Calculated properties

GGA-PBEsol predicts that Zr4C2AsSe in #187 (remark: without LO-TO splitting) has a maximum zone-center phonon frequency (no LO-TO splitting) of 544 cm^-1.
MACE-MPA-0 (machine-learned potential) predicts that RbKZnO2 in #107 (remark: without LO-TO splitting) has a maximum zone-center phonon frequency (no LO-TO splitting) of 717 cm^-1.
GGA-PBEsol predicts that Pb3SnSeTe3 in #123 (remark: without LO-TO splitting) has a maximum zone-center phonon frequency (no LO-TO splitting) of 117 cm^-1.
GGA-PBEsol gives Nb2VMo in #123 (remark: without LO-TO splitting) a maximum zone-center phonon frequency (no LO-TO splitting) of 266 cm^-1.
HSE gives MoAl8 in #139 (remark: without LO-TO splitting) a maximum zone-center phonon frequency (no LO-TO splitting) of 341 cm^-1.
GGA-PBEsol gives Mn3ZnC in #221 ((110)-plane biaxial strain: -1.2%) (remark: without LO-TO splitting) a maximum zone-center phonon frequency (no LO-TO splitting) of 786 cm^-1.
PET-OMAD-S (machine-learned potential) predicts that PdCuSc2 in #225 (remark: without LO-TO splitting) has a maximum zone-center phonon frequency (no LO-TO splitting) of 245 cm^-1.
r2SCAN+rVV10 gives W2MoTe4Se2 in P3m1 (remark: without LO-TO splitting) a maximum zone-center phonon frequency (no LO-TO splitting) of 296 cm^-1.
MACE-MPA-0 (machine-learned potential) predicts that Ta4W3Al in Pmmm (remark: without LO-TO splitting) has a maximum zone-center phonon frequency (no LO-TO splitting) of 290 cm^-1.
r²SCAN predicts that Nb2Ru in #164 (under 8 GPa) (remark: without LO-TO splitting) has a maximum zone-center phonon frequency (no LO-TO splitting) of 260 cm^-1.
GGA-PBEsol gives SrCa5P3At3 in #8 (under 6 GPa) (remark: without LO-TO splitting) a maximum zone-center phonon frequency (no LO-TO splitting) of 308 cm^-1.
In experiments on VO2 (low-temperature phase, P21/c), the highest zone-centre phonon is 710 cm⁻¹ (infrared-active, E perpendicular to a_m, infrared spectroscopy). r2SCAN+U gives VO2 in #12 (remark: has imaginary modes; without LO-TO splitting) a maximum zone-center phonon frequency (no LO-TO splitting) of 834 cm^-1.
PET-OMat-S (machine-learned potential) gives Pd2In3 in #164 (-2% [11-20] uniaxial strain) (remark: without LO-TO splitting) a maximum zone-center phonon frequency (no LO-TO splitting) of 166 cm^-1.
In experiments on unstrained SrO (Fm-3m), the highest zone-centre phonon is 224.2 cm⁻¹ (TO mode). GGA-PBEsol predicts that rock-salt SrO in Fm-3m (+1.6% biaxial strain in the (001) plane) (remark: without LO-TO splitting) has a maximum zone-center phonon frequency (no LO-TO splitting) of 231 cm^-1.
GGA-PBEsol gives YPb3 in #221 (remark: without LO-TO splitting) a maximum zone-center phonon frequency (no LO-TO splitting) of 124 cm^-1.
PET-MAD-S 1.6 (machine-learned potential) gives Pd7InSb2 in #139 (remark: without LO-TO splitting) a maximum zone-center phonon frequency (no LO-TO splitting) of 203 cm^-1.
r²SCAN gives BaRuPb2O6 in #148 (remark: without LO-TO splitting) a maximum zone-center phonon frequency (no LO-TO splitting) of 654 cm^-1.
r2SCAN+rVV10 predicts that Mg2CdTe3 in #9 (remark: without LO-TO splitting) has a maximum zone-center phonon frequency (no LO-TO splitting) of 268 cm^-1.
r²SCAN predicts that Li2H4O2BrI in #25 (-0.5% [001] uniaxial strain) (remark: without LO-TO splitting) has a maximum zone-center phonon frequency (no LO-TO splitting) of 3587 cm^-1.
r2SCAN+U gives Mn2SiF8 in #12 (remark: has imaginary modes; without LO-TO splitting) a maximum zone-center phonon frequency (no LO-TO splitting) of 802 cm^-1.
PET-OMAD-S+D3(BJ) (machine-learned potential) gives MgHg2Zn3S6 in #156 (remark: without LO-TO splitting) a maximum zone-center phonon frequency (no LO-TO splitting) of 395 cm^-1.
r²SCAN gives BaTiF6 in #67 (remark: without LO-TO splitting) a maximum zone-center phonon frequency (no LO-TO splitting) of 581 cm^-1.
GGA-PBEsol predicts that ordered Mg0.25Zn0.75Co in #123 (remark: without LO-TO splitting) has a maximum zone-center phonon frequency (no LO-TO splitting) of 356 cm^-1.
r2SCAN+rVV10 gives BSe in #166 (remark: without LO-TO splitting) a maximum zone-center phonon frequency (no LO-TO splitting) of 1042 cm^-1.